First-principles data

Crystal, Symmetry, Case, experiment, Functional, Remark, Result
TcMo4SiB2, I4/mcm, spin-orbit: if heavy, -, r2SCAN with the coupling to phonons, -, "r2SCAN electronic specific heat coefficient γ, including any spin-orbit correction 27.04 mJ/(mol K²)"
TlGdC2O6, C2/c, -, -, DFT-r2SCAN, -, effective mass of holes in a direction inclined at 11° to [101] 1.2 mₑ; effective mass of holes in the b direction 3.1 mₑ; effective mass of holes in a direction inclined at 2° to [10−1] 18 mₑ
CdHgS2, Pna21, free carriers (electrons), -, r2SCAN+SOC, "The undoped crystal's own electrons and holes change the coefficient by 10 μV/K or more up to 10¹⁸ per cm³ at 900 K, and the second set's often at heavier doping and lower temperature too. Those values hang on the gap, and on giving electrons and holes the same relaxation time. r2SCAN usually makes a gap too narrow. HSE06 gives these bands a gap of 1.33 eV", (PF/τ)_max (300 K) 1.2 ×10¹⁰ W/(m K² s); (PF/τ)_max (600 K) 3.2 ×10¹⁰ W/(m K² s); (PF/τ)_max (900 K) 6.0 ×10¹⁰ W/(m K² s)
Co3Ni3C, P31m, (10-11) surface, -, DFT-PBEsol, -, surface formation energy 2.5 J m-2
IrRuMoO6, P-3m1, P-3m1 order with 0% unlike pairs, -, DFT-HSE06, -, magnetic moment per atom 0.2 Bohr magnetons per atom
CaVP4O12, C2/c, -, -, r2SCAN+U, -, elastic stiffness constant C44 68.2 GPa; elastic stiffness constant C55 28.9 GPa; elastic stiffness constant C66 27.7 GPa; elastic stiffness constant C15 6.9 GPa; elastic stiffness constant C25 -10.4 GPa; elastic stiffness constant C35 -8.5 GPa
AgGaSeS, Cc, -, -, r2SCAN+SOC, -, undoped conductivity σ divided by scattering time τ at 600 K 4.2e-05 ×10¹⁸ per Ω m s; undoped conductivity σ divided by scattering time τ at 900 K 0.0043 ×10¹⁸ per Ω m s
Cr4GaS8, F-43m, -, -, r2SCAN+SOC, -, local orbital moment on Cr for spin quantisation along the a axis -0.025 μB
TlGeCl3, P21/m, -, -, r2SCAN+rVV10, -, hole effective mass at 3° from the a* axis 1.1 mₑ; effective mass of holes at 3° to the c-axis 1.9 mₑ; effective mass of holes in the b direction 5.8 mₑ
MgFe4P4O16, P1, -, -, DFT-HSE06, -, calculated smallest valence-to-conduction band separation at the same k-point 1.97 eV
Pt2Si deposited on c-BN (110), -, -, -, r2SCAN with HSE06 band edges, this method failed its lab check, electron barrier height 3.17 eV; hole barrier height 2.61 eV
Zn3Mg4Sb2O12, C2/c, -, -, r2SCAN shifted to the HSE06 gap, -, direct absorption onset at α = 1 μm⁻¹ 3.70 eV; calculated absorption threshold measured from the band-gap energy 0.07 eV; direct absorption onset at α = 10 μm⁻¹ 5.23 eV; 589 nm absorption coefficient due to k-conserving transitions 0.00 per μm; ideal solar cell efficiency for a 0.5 μm thick absorber with direct absorption only 0.6 %
AcPSe, I4mm, -, -, r2SCAN+rVV10, -, CBM effective mass 0.62 mₑ
Bi2Sn3Te2S4, R-3m, electrons, -, r2SCAN+SOC, "The undoped crystal's own electrons and holes change the coefficient by 10 μV/K or more up to 10¹⁹ per cm³ at 300 K, up to 10¹⁹ at 600 K and up to 10²⁰ at 900 K, and the second set's often at heavier doping and lower temperature too. Those values, of which some even have their sign reversed, hang on the gap, and on giving electrons and holes the same relaxation time. r2SCAN usually makes a gap too narrow. HSE06 gives these bands a gap of 0.12 eV", thermoelectric power at 900 K and a carrier density of 1e+18 cm⁻³ 29 μV/K; thermoelectric power at 900 K and a carrier density of 1e+20 cm⁻³ -102 μV/K; thermoelectric power at 900 K and a carrier density of 1e+21 cm⁻³ -83 μV/K
molybdenum(III) oxide, R-3c, -, -, r2SCAN+U, -, formation enthalpy -1.9 eV/atom
Rh6CrMo3, P21/m, -, -, DFT-r2SCAN, -, average partial charge on molybdenum by Bader partitioning 0.79 e; average partial charge on chromium by Bader partitioning 0.81 e; average partial charge on rhodium by Bader partitioning -0.53 e
antimony arsenide, R3m, -, "a = 4.066, c = 10.889 Å (single crystal, 295 K, single-crystal X-ray diffraction)", MS2, -, length of lattice vector a 4.053 Å; unit cell dimension c 10.566 Å
wolframite-type scandium tantalate, -, +0.75% biaxial strain in the (010) plane, -, HSE06+BSE, -, binding energy Eb of the lowest-energy direct exciton 0.632 eV; lowest bright exciton energy 5.261 eV; index of refraction at 589 nm (excitons included) 2.264
GaInAg4, Amm2, 1 + 1 superlattice, -, MACE-MPA-0 (machine-learned potential), -, formation enthalpy 0.0 eV/atom
Bi2ZrHf3P2, P3m1, -, -, DFT-r2SCAN, -, Hf–P nearest-neighbor distance 2.57 Å; Zr–P nearest-neighbor distance 2.60 Å; Hf–Bi nearest-neighbor distance 3.00 Å
TiHfAs2(10-10) slab, P63mc, As (out of HfTiAs) termination above HfTi (out of HfTiAs) and 2 As, -, DFT-r2SCAN, -, E_vac − EF 4.2 eV
SnZnMgSe4, I-4, free carriers (electrons), -, r2SCAN+SOC, -, thermoelectric power at 600 K and a carrier density of 1e+18 cm⁻³ -395 μV/K; thermoelectric power at 600 K and a carrier density of 1e+19 cm⁻³ -208 μV/K; thermoelectric power at 600 K and a carrier density of 1e+20 cm⁻³ -90 μV/K
amorphous SrTiO3, -, "Ga on Ti's site, mean over sites", -, DFT-HSE06, this method missed its lab check; a learned potential made the glass, "vertical (Franck–Condon) 0 → -1 transition level above the VBM 2.92 eV; vertical charge transition level below the CBM, charge 0 to -1 1.92 eV"
Al2InSc2N5, R-3m, -2.4% biaxial strain in the (0001) plane, -, DFT-r2SCAN, -, calculated E_gap 1.1 eV